DFT results

K$_{2}$TiO$_{3}$ (potassium metatitanate) (Cmcm, #63), K vacancy, in the growth that favours it most by r2SCAN with HSE06 band edges (remark: further charges may be stable) → formation energy with Fermi level at valence band top (charge 0) 1.53 eV, formation energy with Fermi level at valence band top (charge -1) 2.51 eV
MgLa$_{5}$Te$_{8}$ (I$\bar{4}$, #82) by r2SCAN+rVV10 → states at the Fermi level per eV per atom of its element (La 5d) 0.87, states at the Fermi level per eV per atom of its element (La 4f) 0.22, states at the Fermi level per eV per atom of its element (Te 5s) 0.013, states at the Fermi level per eV per atom of its element (Te 5p) 0.064
LaGa2 (P6/mmm) by DFT-LDA → volume 23 Å³ per atom [observed: volume = 23.72 Å³/atom (293 K, diffraction)]
NiHgGe$_{2}$O$_{6}$ (C2/c, #15) by r2SCAN+U → net magnetic moment 0.0 μB per atom
Sn$_{2}$Mg$_{6}$Ge (Immm, #71), (001) facet, Mg$_{2}$Sn termination above Mg$_{2}$Ge by r2SCAN meta-GGA → outer atoms move out from slab middle (Mg) -0.15 Å, outer atoms move out from slab middle (Sn) 0.14 Å
K$_{2}$GeSe$_{3}$ (P$\bar{1}$, #2), CB electrons by r2SCAN + SOC → Seebeck coefficient at 600 K (doping 1e+18 per cm³) -658 μV/K, Seebeck coefficient at 600 K (doping 1e+19 per cm³) -460 μV/K, Seebeck coefficient at 600 K (doping 1e+20 per cm³) -264 μV/K, Seebeck coefficient at 600 K (doping 1e+21 per cm³) -86 μV/K
Ni$_{3}$Zr$_{3}$Sb$_{4}$ (I$\bar{4}$3d, #220), at 300 K by r2SCAN meta-GGA → median speed (heat carriers) 2.6 km/s
ThSrCs$_{2}$Se$_{4}$ (P2/m, #10) by HSE06 hybrid DFT → calculated least direct gap 2.66 eV, calculated band gap with spin-orbit coupling 2.57 eV, calculated least direct gap with spin-orbit coupling 2.57 eV
CCl$_{3}$F$_{3}$Ge (C2/m, #12) by HSE06+D3(BJ) → calculated smallest direct gap 6.285 eV
ZnFeSrP (P4/nmm, #129) by r2SCAN+rVV10 → resistivity times mean free path along worst axis 67.8 ×10⁻¹⁶ Ω m²
ScPb$_{2}$NaCl$_{8}$ (P2/m, #10) by r2SCAN+rVV10 → energy above hull 53 meV/atom, cohesive energy 3.71 eV/atom, density 3.79 g/cm³, formation energy with spin-orbit coupling -1.823 eV/atom
GaCuLaCaO$_{5}$ (Cm, #8) by r2SCAN+U → nearest neighbours (Ga–O) 1.81 Å, nearest neighbours (Cu–O) 1.91 Å, nearest neighbours (Ca–O) 2.33 Å, nearest neighbours (La–O) 2.42 Å
AlV$_{3}$C (Pnma, #62) by r2SCAN meta-GGA (remark: elastically unstable) → elastic constant (C44) 142 GPa, elastic constant (C55) -38.5 GPa, elastic constant (C66) 101 GPa
diamond cubic elemental silicon (Fd$\bar{3}$m, #227), Sn on a lattice site adjacent to an interstitial Cl atom by HSE06 hybrid DFT (remark: Sn_Si–Cl_i(+1) is lower with its parts further apart) → transition level above valence band (+1/0) 1.07 eV, transition level below conduction band (+1/0) 0.07 eV
NiZrHf (Cm, #8) by r2SCAN meta-GGA → interband ε2 (0.5 eV) 66, interband ε2 (0.75 eV) 50, interband ε2 (1 eV) 42, interband ε2 (1.25 eV) 34, interband ε2 (1.5 eV) 33, interband ε2 (2 eV) 24
Zn$_{2}$CaAs$_{2}$ (P$\bar{3}$m1, #164) by r2SCAN meta-GGA → Frohlich coupling (hole) 0.47, Frohlich coupling (electron) 0.44
PdCo$_{2}$Zr$_{2}$ (P4/mbm, #127) by r2SCAN meta-GGA → largest spin moment within a sphere 1.16 μB, mean spin splitting in the top 1 eV of filled states 0.057 eV, mean spin splitting in the bottom 1 eV of empty states 0.063 eV, largest spin polarisation of a current 56 %, best other order less best altermagnet 1.7 meV per magnetic atom
Sr$_{2}$Si$_{5}$N$_{8}$ (Pmn2$_{1}$, #31) by r2SCAN meta-GGA → shear modulus 97.4 GPa, Young's modulus 245 GPa, Poisson ratio 0.26, density 3.90 g/cm³, hydrostatic bulk modulus 169 GPa, universal anisotropy index 0.45
Be$_{16}$Cu$_{16}$H (I4/mmm, #139), no spin by r2SCAN meta-GGA → volume 9 Å³ per atom
Au$_{2}$Nb$_{3}$ (I4/mmm, #139), -1.5% uniaxial strain along [100] by r2SCAN meta-GGA → lowest optical phonon at the zone centre (negative if imaginary) 89.17 cm⁻¹
cubic AlSb(100)/orthorhombic P(010) by r2SCAN+rVV10 → work of separation 0.394 J/m², shortest distance across 2.62 Å, interface dipole 0.629 eV
Nb$_{3}$Bi$_{2}$S$_{6}$ (P6$_{3}$/mcm, #193) by r2SCAN meta-GGA (remark: without LO-TO splitting) → highest zone-center phonon frequency 426 cm⁻¹
C$_{4}$H$_{3}$KN$_{2}$O$_{4}$ (C2/c, #15) by r2SCAN+rVV10 → bulk modulus 17 GPa
TeSe (P1, #1) by r2SCAN + SOC (remark: The undoped crystal's own electrons and holes change the coefficient by 10 μV/K or more up to 10¹⁸ per cm³ at 600 K and up to 10¹⁹ at 900 K, and the second set's often at heavier doping and lower temperature too. Those values hang on the gap, and on giving electrons and holes the same relaxation time. r2SCAN usually makes a gap too narrow. HSE06 gives these bands a gap of 0.86 eV) → undoped conductivity over relaxation time (third, 300 K) 3.3e-05 ×10¹⁸ per Ω m s, undoped conductivity over relaxation time (third, 600 K) 0.020 ×10¹⁸ per Ω m s, undoped conductivity over relaxation time (third, 900 K) 0.24 ×10¹⁸ per Ω m s